Simulation summary

Within PET-OMAD-S (machine-learned potential), cubic MoSTe (F$\bar{4}$3m) is found to have a lowest zone-center optical phonon frequency (negative if imaginary) of 69.78 1/cm, an average linear thermal expansion coefficient at 300 K of 3.924 ppm/K, a thermodynamic Grüneisen parameter γ$_{th}$ at 300 K of 0.426, a C$_{p}$ at 300 K of 68.25 J/(mol K) and a 298.15 K entropy of 97.86 J/(mol K).

Within PET-OMAD-S (machine-learned potential), cubic LiGaGe (F$\bar{4}$3m) is found to have a lowest zone-center optical phonon frequency (negative if imaginary) of 212.7 1/cm, an average linear thermal expansion coefficient at 300 K of 18.89 ppm/K, a thermodynamic Grüneisen parameter γ$_{th}$ at 300 K of 1.391, a C$_{p}$ at 300 K of 69.90 J/(mol K) and a 298.15 K entropy of 89.94 J/(mol K).

Within PET-OMAD-S (machine-learned potential), AlB2-type hafnium diboride (HfB2) (P6/mmm) is found to have a lowest zone-center optical phonon frequency (negative if imaginary) of 417.6 1/cm, an average linear thermal expansion coefficient at 300 K of 5.122 ppm/K, an α$_{⊥c}$(300 K) of 3.021 ppm/K, a c-axis coefficient of thermal expansion (CTE) at 300 K of 9.325 ppm/K, a thermodynamic Grüneisen parameter γ$_{th}$ at 300 K of 1.210 and a C$_{p}$ at 300 K of 50.58 J/(mol K). Experiment gives HfB2 (P6/mmm) a linear thermal expansion coefficient of 6.3 10⁻⁶/K (hexagonal), a linear thermal expansion coefficient of 6.39 10⁻⁶/K (polycrystal, in the basal plane, 298 to 1023 K, high-temperature X-ray diffraction), a linear thermal expansion coefficient of 6 10⁻⁶/K (along c, 300 K, high-temperature X-ray powder diffraction) and a heat capacity of 11.89 cal/(mol K) (293 K).

CaCd2As2 (P-3m1) was studied in PET-OMAD-S (machine-learned potential), where its lowest zone-center optical phonon frequency (negative if imaginary) equals 64.95 1/cm, its average linear thermal expansion coefficient at 300 K equals 15.34 ppm/K, its α$_{⊥c}$(300 K) equals 12.01 ppm/K, its c-axis coefficient of thermal expansion (CTE) at 300 K equals 22.00 ppm/K, its thermodynamic Grüneisen parameter γ$_{th}$ at 300 K equals 1.420 and its C$_{p}$ at 300 K equals 122.80 J/(mol K).

Within PBEsol, Ru (ruthenium) is found to have a lowest zone-center optical phonon frequency (negative if imaginary) of 196.4 1/cm, an average linear thermal expansion coefficient at 300 K of 5.775 ppm/K, an α$_{⊥c}$(300 K) of 5.195 ppm/K, a c-axis coefficient of thermal expansion (CTE) at 300 K of 6.935 ppm/K, a thermodynamic Grüneisen parameter γ$_{th}$ at 300 K of 2.060 and a C$_{p}$ at 300 K of 23.78 J/(mol K). As measured, it has a linear thermal expansion coefficient of 6.4 10⁻⁶/K (hcp), a linear thermal expansion coefficient of 6.7 10⁻⁶/K (hcp, in the basal plane, 300 K), a linear thermal expansion coefficient of 8.8 10⁻⁶/K (hexagonal, along c, 323 K) and a heat capacity of 24.2 J/(mol K) (hcp, 293 K).

Within PBEsol, half-Heusler yttrium platinum antimonide (YPtSb) is found to have a lowest zone-center optical phonon frequency (negative if imaginary) of 132.3 1/cm, an average linear thermal expansion coefficient at 300 K of 9.508 ppm/K, a thermodynamic Grüneisen parameter γ$_{th}$ at 300 K of 1.833, a C$_{p}$ at 300 K of 73.20 J/(mol K) and a 298.15 K entropy of 115.35 J/(mol K).

tetragonal LaAgSb$_{2}$ (P4/nmm) (at 8 GPa) was studied in PBEsol, where its lowest zone-center optical phonon frequency (negative if imaginary) equals 65.18 1/cm, its average linear thermal expansion coefficient at 300 K equals 8.728 ppm/K, its thermodynamic Grüneisen parameter γ$_{th}$ at 300 K equals 1.534, its C$_{p}$ at 300 K equals 98.56 J/(mol K) and its 298.15 K entropy equals 161.20 J/(mol K). In experiments on LaAgSb2 (P4/nmm) at ambient pressure, the linear thermal expansion coefficient is 15 10⁻⁶/K (single crystal, 300 K, capacitive dilatometry of Bud'ko et al.).

Within PET-OMAD-S (machine-learned potential), orthorhombic Al$_{3}$PSb$_{2}$ (Imm2) is found to have a lowest zone-center optical phonon frequency (negative if imaginary) of 63.22 1/cm, an average linear thermal expansion coefficient at 300 K of 3.714 ppm/K, a thermodynamic Grüneisen parameter γ$_{th}$ at 300 K of 0.464, a C$_{p}$ at 300 K of 133.32 J/(mol K) and a 298.15 K entropy of 177.72 J/(mol K).

Within PBEsol, silver subfluoride (Ag$_{2}$F) is found to have a lowest zone-center optical phonon frequency (negative if imaginary) of 81.90 1/cm, an average linear thermal expansion coefficient at 300 K of 23.58 ppm/K, an α$_{⊥c}$(300 K) of 29.57 ppm/K, a c-axis coefficient of thermal expansion (CTE) at 300 K of 11.59 ppm/K, a thermodynamic Grüneisen parameter γ$_{th}$ at 300 K of 2.558 and a C$_{p}$ at 300 K of 75.90 J/(mol K). When it is measured, the linear thermal expansion coefficient is 23 10⁻⁶/K (295 K, neutron powder diffraction) and the linear thermal expansion coefficient is 28 10⁻⁶/K (in the basal plane, 295 K, neutron powder diffraction).

Within PBEsol, L12 Pt$_{3}$In is found to have a lowest zone-center optical phonon frequency (negative if imaginary) of 103.2 1/cm, an average linear thermal expansion coefficient at 300 K of 10.09 ppm/K, a thermodynamic Grüneisen parameter γ$_{th}$ at 300 K of 2.696, a C$_{p}$ at 300 K of 101.20 J/(mol K) and a 298.15 K entropy of 165.00 J/(mol K).

omega-phase titanium (Ti) (at 3 GPa) was studied in PET-OMAD-S (machine-learned potential), where its lowest zone-center optical phonon frequency (negative if imaginary) equals 127.2 1/cm, its average linear thermal expansion coefficient at 300 K equals 9.965 ppm/K, its α$_{⊥c}$(300 K) equals 6.489 ppm/K, its c-axis coefficient of thermal expansion (CTE) at 300 K equals 16.92 ppm/K, its thermodynamic Grüneisen parameter γ$_{th}$ at 300 K equals 1.518 and its C$_{p}$ at 300 K equals 23.46 J/(mol K). Measurements on Ti (P6/mmm) at ambient pressure find a linear thermal expansion coefficient of 8.36 10⁻⁶/K (polycrystal, 300 K, X-ray diffraction), a linear thermal expansion coefficient of 8.44 10⁻⁶/K (polycrystal, in the basal plane, 300 K, X-ray diffraction) and a linear thermal expansion coefficient of 8.25 10⁻⁶/K (polycrystal, along c, 300 K, X-ray diffraction). Measurements on Ti (P63/mmc) find a Grüneisen parameter of 1.09 (zero-pressure value). Measurements on Ti (P63/mmc) at ambient pressure find a heat capacity of 24.8 J/(mol K).

delafossite copper indium oxide (CuInO2) (R$\bar{3}$m) was studied in PBEsol, where its lowest zone-center optical phonon frequency (negative if imaginary) equals 125.0 1/cm, its average linear thermal expansion coefficient at 300 K equals 4.394 ppm/K, its α$_{⊥c}$(300 K) equals 5.342 ppm/K, its c-axis coefficient of thermal expansion (CTE) at 300 K equals 2.497 ppm/K, its thermodynamic Grüneisen parameter γ$_{th}$ at 300 K equals 0.678 and its C$_{p}$ at 300 K equals 80.92 J/(mol K).